DFT results

C15 GdIr2
functional: PBE+D3
magnetic moment per atom: 2.3 μ_B/atom
measured: net moment = 2.33 μB/atom (roughly, by magnetic measurements)

PtSeTe/molybdenum ditelluride vdW heterojunction
functional: r2SCAN+rVV10
E_bind: 15.7 meV/Å^2
interlayer distance: 3.86 Å
interfacial dipole: 0.0624 eV

a-CuAuLa (atomic ratio Cu:Au:La = 55:25:20)
functional: r2SCAN meta-GGA
remark: a learned potential made the glass
dens.: 10.13 g/cm^3
⟨CN⟩: 11.5
avg. bond length: 2.898 Å
formation energy per atom (E_form): -0.294 eV/atom

Sr2PtGa3(10-10) surface (No. 187), terminated by 2 Sr over PtGa
functional: r2SCAN meta-GGA
work function: 2.4 eV